Simulation summary

At the DFT (PBEsol) level, the (0001) AlGa₈Pd₆ surface in #148 (10.3 Å thick film) (remark: doubtful) shows a N(E) within ~0.2 eV of E_F of 0.429 states/eV per atom.
At the r²SCAN+rVV10 level, NiPt in #166 ((11-20) plane strained biaxially by +1%) shows a N(E) within ~0.2 eV of E_F of 0.611 states/eV per atom, an average Fermi velocity of 5.522 10⁵ m/s, a DOS spin polarization near E_F of -41.18 %, a largest single-site spin moment (m_max) of 0.989 μ_B, an E_strained − E_unstrained of 3.478 meV atom⁻¹ and a mean in-plane normal stress in the tension-positive convention of 4.140 GPa. In the lab, unstrained Ni0.5Pt0.5 (alloy, Fm-3m) shows an ordered moment of 0.28 μB (for Ni, magnetic diffuse neutron scattering).
At the v2-sregTM level, the (001) Al₃Nb₂ surface in #12 (14.3 Å thick film) shows a N(E) within ~0.2 eV of E_F of 0.732 states/eV per atom.
According to DFT (PBEsol), CHfN₃Zr₃ in #25 (remark: doubtful: the k-mesh, or the interpolation on it, may be too coarse) has a N(E) within ~0.2 eV of E_F of 0.306 states/eV per atom.
According to GFN1-xTB (tight binding), B₃InNP₃ in #6 (under 9 GPa pressure) has a N(E) within ~0.2 eV of E_F of 0.219 states/eV per atom.
According to r2SCAN meta-GGA, Ta5V in P4/mmm (+3% uniaxial strain along [110]) has a N(E) within ~0.2 eV of E_F of 1.392 states/eV per atom, an E_strained − E_unstrained of 7.622 meV atom⁻¹ and a uniaxial stress (tension positive) of 4.554 GPa.
According to MS2, Al₃CaFe₂ in #123 (+2.25% [110]/[001] shear strain) has a N(E) within ~0.2 eV of E_F of 0.465 states/eV per atom, a DOS spin polarization near E_F of -10.34 % and a largest single-site spin moment (m_max) of 2.144 μ_B.
According to r2SCAN meta-GGA, GaNi₄Zr in #216 has a N(E) within ~0.2 eV of E_F of 0.801 states/eV per atom, a direction-averaged ω_p of 3.254 eV and a ρ_0λ averaged over transport directions of 12.94 10⁻¹⁶ Ω m².
According to r2SCAN meta-GGA, CoHfMnSn in #216 (constrained to the TiMnCoSn lattice) (remark: doubtful: the run may have ended in a false, metastable or unconverged electronic or spin state) has a N(E) within ~0.2 eV of E_F of 1.409 states/eV per atom, an average Fermi velocity of 1.815 10⁵ m/s, a DOS spin polarization near E_F of -67.05 %, an elastic stiffness coefficient c11 of 160.0 GPa, an elastic stiffness coefficient c12 of 300.4 GPa and an elastic stiffness coefficient c44 of -493.7 GPa.
According to DFT (PBEsol), η-AuSn4 in Ccce (+1% uniaxial strain along [010]) has a N(E) within ~0.2 eV of E_F of 0.437 states/eV per atom and a uniaxial stress (tension positive) of 0.376 GPa.
At the r2SCAN meta-GGA level, As₃Ga₄InSb₂ in #160 shows a N(E) within ~0.2 eV of E_F of 0.021 states/eV per atom.
At the r²SCAN+rVV10 level, HfMnTe₄ in #164 shows a N(E) within ~0.2 eV of E_F of 0.379 states/eV per atom, a DOS spin polarization near E_F of 62.04 % and a largest single-site spin moment (m_max) of 3.629 μ_B.